r²SCAN run on Na2Nb2TeS3 [R3m], temperature: 300 finished: highest principal lattice thermal conductivity (LTC) at 300 K from an r2SCAN phonon BTE calculation = 10.99 W/(m K), lattice thermal conductivity along the least conductive direction at 300 K (r2SCAN) = 1.72 W/(m K), lattice thermal conductivity anisotropy κ_max/κ_min at 300 K (r2SCAN) = 6.4, r2SCAN-BTE orientationally averaged lattice thermal conductivity at 300 K in the isotopically pure limit = 8.05 W/(m K), mean relative phonon linewidth at 300 K (r2SCAN) = 1.0 %, off-diagonal share of the lattice thermal conductivity at 300 K from r2SCAN Boltzmann transport = 1 %
MS2 run on GaAl2P2Sb [P3m1], +2% uniaxial strain along [0001] finished: theoretical E_gap = 0.30 eV
r2SCAN run on GaAs grown in a hydrogen ambient (10^−1 bar, 600 °C, anion share 0.45) with Zn at a doping level of 10^18.45 cm⁻³ and given a post-growth anneal at 550 °C (remark: an upper limit) finished: log10 of the number of compensating elementary charges per cm³ = 12
r2SCAN with independent particles and HSE06's gap, at 589 nm run on β-SnF2 [P212121, no. 19] finished: Δn at 589 nm (for hν < direct E_g) = 0.044, refractive index at 589 nm (for photon energies below the direct gap) = 1.86
PET-MAD-S 1.6+D3(BJ) (machine-learned potential) run on ZrTe5 [Cmcm, no. 63], atomically thin sheet, 3L finished: cleavage energy E_cl = 0.29 J/m²
PET-MAD-S 1.6 (machine-learned potential) run on hcp Sc [P63/mmc] finished: G_H = 34.81 GPa, E_VRH = 84.09 GPa, elastic constant C11 = 97.11 GPa, elastic constant C12 = 26.80 GPa, elastic constant C13 = 24.16 GPa, elastic constant C33 = 88.17 GPa [expt.: shear modulus = 29.1 GPa (α, close-packed hexagonal, 300 K), Young's modulus = 75.2 GPa (α, hcp, 300 K), C11 = 98.6 GPa (single crystal, 300 K), C12 = 39.7 GPa (hcp, 300 K), C13 = 29.4 GPa (single crystal), C33 = 107 GPa (hexagonal, single crystal, 298 K)]
r2SCAN+rVV10 run on SnNaBr3 [R3c, no. 161] finished: average volume per atom = 32.4 Å3/atom
r²SCAN run on NaSn2As2 [R-3m] finished: optical transmission window width above the lowest-energy plasmon = 0.16 eV, width of the photon-energy interval showing hyperbolic behaviour = 0.07 eV, chroma = 2, perceptual lightness L* = 70, colour coordinate a* = -2, yellowness (b*) = 1
r2SCAN+U run on SnCoLi4O6 [C2, no. 5] finished: E_f = -1.89 eV/atom
LAK run on HfSiC2 [P-4m2, no. 115], -0.75% biaxial strain parallel to (001) finished: strain energy per atom = 1.473 meV per atom, average in-plane stress (tensile positive) = -2.264 GPa
r2SCAN+rVV10 run on CuKS [Pnma, no. 62] finished: net spin moment = 0.00 μB per atom
r2SCAN+rVV10 run on Cs2MoSe4 [Pnma] finished: static k value = 7.2
HSE06 run on TaKSe3 [Cmc21, no. 36] finished: theoretical minimum direct band gap = 0.36 eV, ρ_calc = 5.18 g/cc
r²SCAN run on Ga2AlAs3 [I-4m2], +2.25% uniaxial strain along [100], other dimensions held finished: theoretical E_gap = 1.12 eV
at 1550 nm, r2SCAN carried to HSE06's gap by Miller's rule run on Na2As2SeS3 [P1, no. 1], wavelength: 1550 finished: maximum phase-matched d_eff at 1550 nm = 16.31 pm/V, d_eff²/n³ for phase-matched SHG at 1550 nm = 20.28 pm²/V², Kurtz–Perry effective NLO coefficient d_KP at a fundamental wavelength of 1550 nm = 38.74 pm/V, largest nonlinear optical coefficient d over all directions at 1550 nm with all waves co-polarised = 88.56 pm/V
r²SCAN run on Re2Gd2B2C [C2/m, no. 12] finished: ρ_calc = 11.04 g/cc, energy above the convex hull of competing phases = 6 meV per atom, energy of cohesion = 6.61 eV/atom, total density of states (TDOS) at E_F = 0.33 per eV per atom
PBEsol run on smithsonite (ZnCO3) [R-3c, no. 167] finished: hole effective mass (harmonic mean over directions) = 1.658 mₑ, G_H = 55.25 GPa, E_VRH = 145.3 GPa, elastic constant C11 = 257.9 GPa, elastic constant C12 = 116.6 GPa
PBE+U run on Ni3Cr3Li4O12 [F222, no. 22] finished: E_f = -1.75 eV/atom
r²SCAN run on LiPt2Cd [P4/mmm] finished: ρ_calc = 14.21 g/cc, energy of cohesion = 3.93 eV/atom, total density of states (TDOS) at E_F = 0.29 per eV per atom
RPBE run on Na3As-type Li3P finished: average volume per atom = 15.3 Å3/atom [expt.: volume = 14.63 Å³/atom (167 K, diffraction)]
r²SCAN run on PtFeGe2 [P21/m, no. 11] finished: ρ_calc = 10.93 g/cc, energy above the convex hull of competing phases = 51 meV per atom, energy of cohesion = 4.76 eV/atom, total density of states (TDOS) at E_F = 0.27 per eV per atom
r²SCAN run on GaGeSiP [R3m, no. 160] finished: E_f = -0.24 eV/atom
PBE run on CoMnAs [Pnma, no. 62] finished: theoretical E_gap = 0.00 eV
r²SCAN run on Rh2O3(II)-type In2O3 finished: static k value = 13.5